At the HSE06 level, NaGeSb (#156) shows a theoretical minimum vertical band gap of 0.933 eV.
At the DD-PBE0 level, KBaSrO6At (#216) shows a theoretical minimum vertical band gap of 4.136 eV.
According to HSE12, the (100) facet of MgPbSe2 (#12) (16.2 Å thick film) has a theoretical minimum vertical band gap of 2.051 eV.
At the GGA-PBEsol level, the (010) surface of SnSiGe2 (Pmc21) (21.3 Å film, hydrogen-capped) (remark: doubtful: the gap is so narrow that the bands may be crossed or inverted) shows a theoretical minimum vertical band gap of 0.178 eV.
According to HSE12, MgPb3S3Se (#160) has a theoretical minimum vertical band gap of 1.311 eV.
According to DSH, IF3 (#36) (external pressure of 4 GPa) has a theoretical minimum vertical band gap of 4.167 eV.
According to r²SCAN, In3B2P3As2 (#44) has a theoretical minimum vertical band gap of 0.236 eV.
At the HISS level, MgCd2Hg2Te5 (I-4m2) shows a theoretical minimum vertical band gap of 1.348 eV.
According to HSE06, PbO2 (#87) (ε_[110] = -3%, uniaxial) has a theoretical minimum vertical band gap of 1.659 eV, an energy difference ΔE with respect to the unstrained lattice of 2.411 meV per atom and a σ (uniaxial, tension positive) of -1.346 GPa.
At the HSE06 level, ZnGaAlS2O2 (C2) (-2% biaxial strain in the (001) plane) shows a theoretical minimum vertical band gap of 2.786 eV, an energy difference ΔE with respect to the unstrained lattice of 7.318 meV per atom and an average in-plane stress (tensile positive) of -3.618 GPa.
At the M06-SX level, SiSn (#187) (ε_biax = -2% in the (0001) plane) shows a theoretical minimum vertical band gap of 1.016 eV.
At the r²SCAN level, C14H14N4O4 (P-1) (+3% biaxial strain in the (100) plane) shows a theoretical minimum vertical band gap of 1.999 eV.
According to HSE06, Sr4SSe3 (#123) has a theoretical minimum vertical band gap of 3.138 eV.
At the evGW0@r2SCAN level, ZnTiF6 (Fm-3m) (at 8 GPa) shows a theoretical minimum vertical band gap of 10.19 eV.
According to HSE06, Cs4SiGeS6 (#8) (external pressure of 4 GPa) has a theoretical minimum vertical band gap of 3.830 eV.
At the BEEF-vdW level, Sc2AlN3 (Immm) shows a theoretical minimum vertical band gap of 1.714 eV.
According to r2SCAN+SOC, MgCaTe2 (#123) has a theoretical minimum vertical band gap of 1.076 eV.
According to DD-RSH-CAM, C10H9N3 (#2) has a theoretical minimum vertical band gap of 5.284 eV.
At the LDA level, CoAg3C6N6 (P-31m) shows a theoretical minimum vertical band gap of 3.293 eV.
At the GLLB-SC level, Hf2TiSiC4 (#156) (external pressure of 2 GPa) shows a theoretical minimum vertical band gap of 2.068 eV.
According to LDA, ScAlN2 (P4/nmm) (at 1.5 GPa) (remark: doubtful: the gap is so narrow that the bands may be crossed or inverted) has a theoretical minimum vertical band gap of 0.141 eV.
At the TPSS level, Cs3Tl2GaO6 (#12) (ε_biax = +1.5% in the (010) plane) shows a theoretical minimum vertical band gap of 1.405 eV.
At the HSE06 level, InAl3PAs3 (Pmm2) (-2% uniaxial strain along [010]) shows a theoretical minimum vertical band gap of 1.945 eV.
At the HSE06 level, HfZrSi2C4 (#156) (ε_biax = +4.5% in the (0001) plane, all other strains zero) shows a theoretical minimum vertical band gap of 1.811 eV and a median of the energy distribution of optical transitions of 5.121 eV.
At the HSE06+D3(BJ) level, AsF4 (#1) (external pressure of 3 GPa) shows a theoretical minimum vertical band gap of 7.089 eV.
At the GGA-PBEsol level, Cd2Mg3ZnO6 (P1) shows a theoretical minimum vertical band gap of 1.190 eV.
At the GGA-PBEsol level, Mg2PN3 (Cmc21) (-0.75% uniaxial strain along [001]) shows a theoretical minimum vertical band gap of 4.331 eV.
According to HSE06, the (100) facet of Cs2PbF2Cl2 (#139) (12.2 Å thick film) has a theoretical minimum vertical band gap of 4.587 eV.
At the HSE06+D3 level, GaYN2 (#164) shows a theoretical minimum vertical band gap of 3.221 eV.
Experiment gives ZnSiP2 (I-42d) a smallest direct gap of 2.98 eV (chalcopyrite, A transition, pseudodirect material). According to PBE0, chalcopyrite-type ZnSiP2 has a theoretical minimum vertical band gap of 2.652 eV.
At the HSE06 level, CdPb4SSe4 (#119) (at the lattice parameters of CdHg4SSe4) shows a theoretical minimum vertical band gap of 0.256 eV.
As measured, BiSb3Te6 (alloy, R-3m) has a band gap of 0.17 eV (FTIR absorption edge). At the LDA level, BiSb3Te6 (#8) shows a theoretical minimum vertical band gap of 0.148 eV.